PET-OMATPES (a learned potential that was trained on r2SCAN), at its own relaxed structure and not DFT's run on alpha-zirconium monosilicide (Pnma) finished: volume = 18 Å3/atom; vs measured: volume = 17.41 Å³/atom (diffraction)
r2SCAN+rVV10 run on Ca3Bi2F (Pnma) finished: volume = 28 Å3/atom
MACE-MPA-0 (machine-learned potential) run on Zr2VC2N (I4/mmm) finished: volume = 12 Å3/atom
r2SCAN+rVV10 run on AgC2N3 (P21/m) finished: volume = 13 Å3/atom; vs measured: AgC2N3 (Pnma): volume = 14.53 Å³/atom (diffraction)
r2SCAN+rVV10 run on ZrTeS (C2/m) finished: volume = 27 Å3/atom
r2SCAN+rVV10 run on C26H10N4S4 (P-1) finished: volume = 12 Å3/atom; vs measured: volume = 12.22 Å³/atom (298 K, diffraction)
r2SCAN run on InAl2N3 (P3m1), +3% uniaxial strain along [0001] finished: volume = 12 Å3/atom
r2SCAN+rVV10 run on Rb2Pd3ThS6 (Fmmm) finished: volume = 25 Å3/atom
PBEsol run on PbTe3 (P4/mmm) finished: volume = 32 Å3/atom
PBEsol run on cobalt phosphosulphide (Pca21) finished: volume = 13 Å3/atom
PBEsol run on MgNi2Pd9Te2 (P4mm) finished: volume = 16 Å3/atom
r2SCAN+rVV10 run on Tl3In5Se8 (P422) finished: volume = 28 Å3/atom